First-principles data

Cu3PSSe3 [Cm, no. 8] | r2SCAN + SOC (remark: The undoped crystal's own electrons and holes change the coefficient by 10 μV/K or more up to 10¹⁹ per cm³ at 600 K and up to 10²⁰ at 900 K, and the second set's often at heavier doping and lower temperature too. Those values, of which some even have their sign reversed, hang on the gap, and on giving electrons and holes the same relaxation time. r2SCAN usually makes a gap too narrow. HSE06 gives these bands a gap of 1.10 eV) | undoped electrical conductivity over relaxation time along the third principal axis at 300 K 0.00027 ×10¹⁸ per Ω m s | undoped electrical conductivity over relaxation time along the third principal axis at 600 K 0.063 ×10¹⁸ per Ω m s | undoped electrical conductivity over relaxation time along the third principal axis at 900 K 0.55 ×10¹⁸ per Ω m s
Ag3Zn [Pmmn] | r²SCAN | (ρλ)_max (worst transport axis) 11.6 ×10⁻¹⁶ Ω m²
pyrochlore gadolinium stannate | HSE | calculated smallest valence-to-conduction band separation at the same k-point 4.53 eV | calculated band gap including spin-orbit coupling 4.52 eV [experiment: band gap 4.9 eV (experimental value quoted from Pei et al.)]
amorphous Si4O5N2, Ti on Si's site, mean over sites | HSE (remark: this method failed its lab check in oxides; a learned potential made the glass; HSE06 spreads holes too much in silica) | effective U for charge state -1 1.37 eV
InOSr3 [Pm-3m, no. 221], (001) plane strained biaxially by -2% | BEEF-vdW (remark: doubtful) | strain energy 3.094 meV per atom
GeMn8 [I4/mmm, no. 139] | r2SCAN+rVV10 | density of electronic states g(E) within roughly 0.2 eV on either side of the Fermi level 1.075 states/eV per atom
film of a-Al2Zn2O5 on GaN | r2SCAN with hybrid band edges (remark: a learned potential made the glass; this method failed a lab check: barrier for electrons) | conduction band offset (barrier for electrons) 0.974 eV
NiSO3·6H2O [R3, no. 146] | r2SCAN+U+rVV10 | calculated bandgap energy 4.46 eV
TlNiGaO4 [Imma] | HSE | calculated bandgap energy 1.86 eV
PbFe4As10O22 [P-1] | r2SCAN+U+rVV10 | calculated bandgap energy 1.97 eV
CrGe2VZr2 [Immm, no. 71] | r2SCAN+rVV10 (remark: doubtful: the cell and its end members may not have kept one structure) | ΔH_mix relative to ZrVGe (I4/mmm) and ZrCrGe (I4/mmm) -83.60 meV per atom
Pt6CuSn [Fm-3m] | r²SCAN | elastic modulus c11 298 GPa | elastic modulus c12 198 GPa | elastic modulus c44 81.8 GPa
Ba3P4Sb2Sr3 [P-62m, no. 189] | r2SCAN+rVV10 | hole eff. mass (ab plane) 1.1 mₑ | c-axis hole effective mass 0.48 mₑ
AlO6TaTi [P4_2nm, no. 102] | r2SCAN + SOC | valence-band spin-splitting energy 0.00 meV | spin splitting Δ_CB 0.00 meV
I4K2Se [I4/mmm, no. 139], [001], [110] shear strain component = +1.12% | r²SCAN | average nearest-neighbor distance ⟨d_NN⟩ 3.064 Å | d_min(Se–first shell) 2.823 Å | maximum distance from Se to its first-shell neighbors 2.823 Å
Pt2Rh3Ru5 [P3m1, no. 156] | r²SCAN | unit-cell edge length a 5.437 Å | lattice parameter c 21.82 Å